A15 V3Ge (Pm-3n): theory against experiment

Volume. Calculations give 13.67 Å³/atom with rVV10, 12.69 Å³/atom with DFT (LDA), 13.12 Å³/atom with PBEsol, at 300 K with vibrations, on the crystal relaxed again in that, 13.02 Å³/atom with DFT (PBEsol), 13.13 Å³/atom with hybrid DFT (HSE06), 13.27 Å³/atom with DFT (r2SCAN), 13.52 Å³/atom with DFT (PBE), 13.24 Å³/atom with rev-vdW-DF2, 13.12 Å³/atom with OFR2, 13.27 Å³/atom with r²SCANh, 13.33 Å³/atom with PET-MAD-S 1.6 (machine-learned potential), 13.28 Å³/atom with PBE0, 13.19 Å³/atom with TM and 13.15 Å³/atom with MACE-MPA-0 (machine-learned potential). In the lab it is 13.55 Å³/atom (diffraction), 13.69 Å³/atom (diffraction) and 13.48 Å³/atom (diffraction).

Formation energy. Calculations give -0.387 eV/atom with DFT (PBEsol), -0.382 eV/atom with PET-OMAD-S (machine-learned potential), -0.334 eV/atom with DFT (PBE), -0.443 eV/atom with GAM, -0.392 eV/atom with DFT (LDA), -0.379 eV/atom with vdW-DF-cx, -0.317 eV/atom with RPBE, -0.414 eV/atom with revPBE+D3, -0.382 eV/atom with PBE+D3, -0.384 eV/atom with DFT (r2SCAN), -0.445 eV/atom with hybrid DFT (HSE06), -0.503 eV/atom with HSE06+D3, -0.38 eV/atom with RPA@r²SCAN and -0.353 eV/atom with optB86b-vdW. In the lab it is -141.2 kJ/mol, or -0.3659 eV/atom (formation enthalpy, cubic, 298 K).

C12. Calculations give 202 GPa with DFT (LDA), 170 GPa with PBE+D3, 165 GPa with rev-vdW-DF2, 154 GPa with DFT (PBE), 175 GPa with revPBE+D3, 176 GPa with DFT (PBEsol), 173 GPa with vdW-DF-cx, 164 GPa with revTPSS, 144 GPa with revPBE, 146 GPa with r²SCAN+D3, 141 GPa with RPBE, 149 GPa with DFT (r2SCAN), 131 GPa with vdW-DF2 and 177 GPa with AM05. Experiment gives 113.3 GPa (A15, single crystal, 77 K), 108.2 GPa (A15, single crystal, 298 K) and 104.2 GPa (single crystal, 300 K, ultrasonic pulse technique).